Simulation summary

Experimentally, GdScO3 (Pnma) has a linear thermal expansion coefficient of 10.2 10⁻⁶/K (orthorhombic perovskite, 298 to 1273 K, X-ray diffraction). According to hybrid HSE06, quasi-harmonic to first order, orthorhombic gadolinium scandate has a mean linear thermal expansion at 300 K by HSE06 of 7.7 10⁻⁶/K, a mean linear thermal expansion from 300 to 1000 K by HSE06 of 8.96 10⁻⁶/K, a mean Grüneisen parameter at 300 K by HSE06 of 1.49 and a thermal pressure coefficient at 300 K by HSE06 of 3.93 MPa/K.